Compound & Space group & System & Functional & Remark & Result & observed \\
\hline
triclinic Cs1 Mn1 S3 Ti1 & P$\bar{1}$ & - & r²SCAN & - & ⟨V$_{Bader}$⟩(Cs) 35.7 Å3; ⟨V$_{Bader}$⟩(Mn) 12.1 Å3; ⟨V$_{Bader}$⟩(Ti) 10.2 Å3; ⟨V$_{Bader}$⟩(S) 28.9 Å3 & - \\
orthorhombic Fe1 P1 Ti1 & Pnma & - & r²SCAN & metallic, and in good metals electrons carry most of the heat & bulk modulus divided by modulus of rigidity 1.51; longitudinal speed of sound 7.30 km/s; transverse elastic wave velocity v$_{t}$ 4.33 km/s; mean sound speed 4.80 km/s; Debye temperature T$_{D}$ 614 K; κ$_{L}$,min 1.6 W/(m K) & - \\
Sr2BN2F & Pnma & - & r²SCAN & - & m$_{e}$*[010] 0.42 mₑ; electron effective mass m$_{e}$* along the c direction 0.49 mₑ; effective mass of electrons along the crystallographic a axis 0.53 mₑ & - \\
YCu2Ga2 & P4/nmm & - & r²SCAN & - & elastic stiffness constant C$_{11}$ 166 GPa; elastic stiffness constant C$_{12}$ 56.0 GPa; elastic stiffness constant C$_{13}$ 91.2 GPa; elastic stiffness constant C$_{33}$ 139 GPa; elastic stiffness constant C$_{44}$ 49.0 GPa; elastic stiffness constant C$_{66}$ 41.0 GPa & - \\
orthorhombic As3 Ga3 In2 S3 & Pmm2 & T = 600 K & r²SCAN+rVV10 & - & median v$_{g}$ (heat carriers, highest-κ direction) 1.6 km/s; median relaxation time τ of the heat carriers in the direction of maximum thermal conductivity 6.4 ps & - \\
Co3TeO6 & C2/c & - & r²SCAN+U shifted to the HSE06 gap & - & refractive index at 589 nm for light polarized at 12° to a 2.05; refractive index at 589 nm at 17° to the c axis 2.08; refractive index n$_{b}$ at 589 nm 2.10 & - \\
NaSrPd4 & F-43m & - & r²SCAN & - & unscreened intraband plasma energy 3.84 eV; lowest bulk plasmon energy 9.00 eV; negative of the ratio of the real to the imaginary part of the permittivity at 633 nm 0.45; total solar absorptance of an opaque surface 40 %; visible light transmittance of a 10 nm film 30 %; average interband ε₂ between 800 and 2500 nm 30 & - \\
amorphous Ge38B34Si28 oxide & - & - & r²SCAN & a learned potential made the glass & low-frequency dielectric constant 4.191 & - \\
triclinic Ni1 O7 P2 Zn1 & P$\bar{1}$ & - & r²SCAN+U & - & electron effective mass for density of states calculations 19 mₑ; conduction band effective density of states N$_{c}$ at 300 K 2.2e+21 cm⁻³; splitting between the lowest CB and the next like-spin CB 0.00 eV; effective hole mass 6.1 mₑ; effective hole mass for density of states calculations 6.7 mₑ; effective density of states for holes at T = 300 K 4.4e+20 cm⁻³ & - \\
cubic Ce1 H6 Rb1 Ru1 & F$\bar{4}$3m & - & r²SCAN shifted to the HSE06 gap & - & zero-frequency electronic refractive index 2.06; electronic contribution to the dielectric constant 4.26; optical constant n at 589 nm 2.12; Abbe number 24; direct optical absorption onset E$_{onset}$ at 1 μm⁻¹ 3.37 eV; calculated energy difference ΔE (absorption onset minus band gap) 0.18 eV & - \\
monoclinic Al3 Cu1 O9 Si2 & Cm & - & rev-vdW-DF2 & - & interlayer slip barrier per unit area 1.32 meV/Å^2; interlayer sliding barrier (at the harder gap if there are two) 1.32 meV/Å^2 & - \\
Ir2PtRhAl2 & P4mm & - & HSE06 & doubtful & DOS near E$_{F}$ (about ±0.4 eV) 0.463 states/eV per atom & - \\
TlSr2NbO6 & P21/c & - & r²SCAN & - & rms vibrational amplitude of Nb in the a direction at 298 K 0.063 angstrom; rms displacement of Nb along the b axis at 298 K 0.063 angstrom; root mean square atomic displacement (Nb, ∥ c, 298 K) 0.063 angstrom; rms vibrational amplitude of O in the a direction at 298 K 0.095 angstrom; rms displacement of O along the b axis at 298 K 0.098 angstrom; root mean square atomic displacement (O, ∥ c, 298 K) 0.098 angstrom & - \\
rhombohedral Ca2 Pt3 Si1 & R$\bar{3}$m & - & HISS & - & DOS near E$_{F}$ (about ±0.2 eV) 0.232 states/eV per atom & - \\
monoclinic Cr1 Ni1 Ru3 & P2$_{1}$/m & - & HSE06 & - & calculated bandgap 0.0 eV & - \\
monoclinic N1 P2 Se1 Sr6 & P2$_{1}$/c & - & r²SCAN+rVV10 & - & saturation magnetisation μ_0M_s 0.038 T; spin polarization ratio at the Fermi level 84 % & - \\
orthorhombic Ni1 Y2 Zn3 & Pmm2 & - & MACE-MPA-0 (machine-learned potential) & - & ΔE$_{f}$ -0.4 eV per atom & - \\
tetragonal Ag1 N2 P1 & I$\bar{4}$2d & - & M06 & - & calculated bandgap 4.2 eV & - \\
lanthanum copper oxyselenide (102) deposited on bismuth diselenide (100) & - & - & r²SCAN+rVV10 with HSE06 band edges & - & valence band offset ΔE$_{v}$ (positive if lower in the substrate) 0.472 eV; conduction band offset ΔE$_{c}$ (positive if lower in the substrate) 2.15 eV & - \\
orthorhombic Ag2 Ge1 Hg1 O4 & Fmm2 & - & r²SCAN & - & volume per atom 15 Å³ per atom & - \\
tetragonal Mg1 P1 Pt5 & P4/mmm & - & PBEsol+SOC & - & T$_{c}$ assuming an effective Coulomb repulsion μ* of 0.10 0.00 K; T$_{c}$ assuming an effective Coulomb repulsion μ* of 0.16 0.00 K & - \\
monoclinic O17 P6 Sr2 & P2$_{1}$ & fluorine-on-oxygen substitution, 2a position with (x, y, z) = (0.23, 0.98, 0.04) & HSE06 & - & (-1/+1) level relative to the valence band maximum 4.33 eV; (-1/+1) level's depth below the conduction band minimum 3.16 eV & - \\
trigonal P2 Pd3 S8 & P$\bar{3}$m1 & arsenic-on-sulfur substitution, on the 6i (0.18, 0.82, 0.19) site & r²SCAN+rVV10 with HSE06 band edges & - & ZPL energy for electron capture by the 0 charge state 1.48 eV; d$_{FC}$ (electron capture, initial charge state 0) 0.33 eV; average phonon energy for electron capture in charge state 0 19 meV; lower-bound Huang-Rhys factor for capture of an electron by the defect with charge 0 17.3; classical electron capture barrier ΔE$_{b}$ (initial charge 0) 0.98 eV; luminescence band maximum for radiative capture of an electron by the defect with charge 0 1.15 eV & - \\
rhombohedral Ba5 Li1 Nb4 O15 & R$\bar{3}$m & - & r²SCAN & - & volume per atom 14 Å³ per atom & volume = 13.86 Å³/atom (298 K, diffraction) \\